rhombohedral Zn5SSe3Te (R3m) by DFT (PBEsol) → volume 18.7 Å³/atom
trigonal SnGe4C (P3m1) by r2SCAN meta-GGA → volume 21.1 Å³/atom
trigonal Co2RaF6 (P-31m) by r2SCAN+U → volume 16.4 Å³/atom
rhombohedral NH4PbCl3 (R3) by r2SCAN meta-GGA → volume 19.6 Å³/atom
ScAlO3 (R-3) by r2SCAN meta-GGA → volume 10.0 Å³/atom [observed: ScAlO3 (Pnma): volume 9.30 Å³/atom (293 K, diffraction)]
tetragonal HfGeMoO6 (P4_2nm) by r2SCAN+U → volume 11.1 Å³/atom
trigonal Ge2Sb2S5 (P-3m1) by r2SCAN+rVV10 → volume 22.2 Å³/atom
triclinic C8H20Cu2I2N4S4 (P-1) by PET-OMat-S+D3(BJ) (machine-learned potential) → volume 11.8 Å³/atom [observed: volume 12.75 Å³/atom (296 K, diffraction)]